Computed values

1. CsMnP [P4/nmm], at 600 kelvin: r2SCAN+rVV10 median velocity of phonons carrying heat along the worst-conducting direction 0.89 km s⁻¹, median relaxation time τ of the heat carriers in the most thermally resistive direction 9.2 ps
2. ruthenium tetraoxide (RuO4) [C2/c]: HSE06+D3 lowest Γ-point phonon frequency excluding acoustic modes (imaginary reported as negative) 42.40 cm⁻¹
3. potassium manganese trichloride (KMnCl3) [P4/mbm]: r2SCAN+U electron mass m* in the basal (ab) plane 1.1 mₑ, electron mass parallel to the c-axis 1.2 mₑ
4. delta-aluminium oxide hydroxide [Pmn2_1]: revTPSS rigidity modulus μ of the isotropic aggregate 134 GPa, Young's modulus (isotropic average) 317 GPa, effective isotropic Poisson ratio 0.181, elastic stiffness constant C11 409 GPa, elastic stiffness constant C12 71.8 GPa, elastic stiffness constant C13 101 GPa; vs experiment: shear modulus = 145.2 GPa (single crystal, Brillouin scattering)
5. Ca3W2N6 [I4/mmm]: r2SCAN density of states at the Fermi level with spin-orbit coupling 0.08 per eV per atom, E_coh (SOC) 5.65 eV per atom
6. Li2SrPbCl6 [R3]: r2SCAN+rVV10 shifted to the HSE06 gap photon energy at which the direct absorption coefficient reaches 1 μm⁻¹ 4.91 eV, theoretical E_onset − Eg 0.01 eV, photon energy at which the direct absorption coefficient reaches 10 μm⁻¹ 5.43 eV, direct optical absorption coefficient α at λ = 589 nm 0.00 per μm, limiting efficiency of a 0.5-micrometre-thick solar cell based on the direct absorption spectrum 0.0 %
7. Sc5In2 [R-3m]: r2SCAN interband ε2 at 0.5 eV 57, interband ε2 at 0.75 eV 39, interband ε2 at 1 eV 31, interband ε2 at 1.25 eV 25, interband ε2 at 1.5 eV 22, interband ε2 at 2 eV 20
8. LaNp2O6 [P-1]: r2SCAN+U net magnetic moment μ 0.56 μB per atom